1. niobium monosulfide [P6̄m2]: TPSS theoretical energy band gap 0.00 eV
2. MnMg₂LuH₈ [P3̄m1]: r²SCAN theoretical energy band gap 1.49 eV
3. IrCoTe₄ [P2/m]: HSE06 theoretical energy band gap 0.00 eV
4. Cd2In3GaO8 [R-3m]: HSE06 theoretical energy band gap 2.59 eV
5. NiSrN₃ [C2/m]: HSE06 theoretical energy band gap 1.59 eV
6. GeSiO4 [C2221], +0.5% biaxial strain in the (010) plane: WC theoretical energy band gap 4.41 eV
7. InKTe₂ [I4/mcm]: r²SCAN theoretical energy band gap 1.36 eV
8. Ca₂SF₂ [P3̄m1]: HSE06 theoretical energy band gap 4.76 eV
9. Ca3V10O25 [P1]: HSE06 theoretical energy band gap 1.72 eV
10. MgCu₂O₄ [P2/c]: r²SCAN theoretical energy band gap 0.23 eV
11. Co₂DySi₂ [I4/mmm]: r²SCAN (remark: 4f levels left out) theoretical energy band gap 0.00 eV
12. ordered Ge₀.₂₅Si₀.₇₅C [Pmn2₁]: DD-RSH-CAM with spin-orbit coupling theoretical energy band gap 3.45 eV
13. ordered Mg₀.₅Hg₀.₅S [I4̄2d]: r²SCAN theoretical energy band gap 1.70 eV
14. Pb₃Cu₃P₄O₁₆ [C2/c]: HSE06 theoretical energy band gap 3.62 eV
15. A15 InNb₃, +1% (110) biaxial strain, out-of-plane dimension fixed: HSE06 theoretical energy band gap 0.00 eV; vs experiment: unstrained InNb3 (Pm-3n): band gap = 0 eV (a metal, no gap)
16. ZnRbBr₃ [Cmc2₁]: HSE06 theoretical energy band gap 4.81 eV
17. La₂SrTe₂F₄ [I4/mmm], +2% strain applied along the [001] axis: PBEsol+D3 theoretical energy band gap 0.81 eV
18. CoCaAs₂O₇ [P2₁/c]: HSE06 theoretical energy band gap 4.04 eV
19. AuNi₂CuN [P4/mmm]: PBEsol theoretical energy band gap 0.00 eV
20. PtY₂SrO₅ [P4/mbm]: HSE06 theoretical energy band gap 4.26 eV
21. Ni₃S [C2/m], P = 10 GPa: optB88-vdW theoretical energy band gap 0.00 eV
22. CoMn3(PO4)4 [Pm]: r²SCAN+U theoretical energy band gap 0.74 eV
23. ordered chalcopyrite zinc tin phosphide: HSE06 theoretical energy band gap 1.73 eV; vs experiment: band gap = 1.45 eV (298 K)
24. NiZnCs₂F₆ [R3̄m]: HSE06 theoretical energy band gap 6.23 eV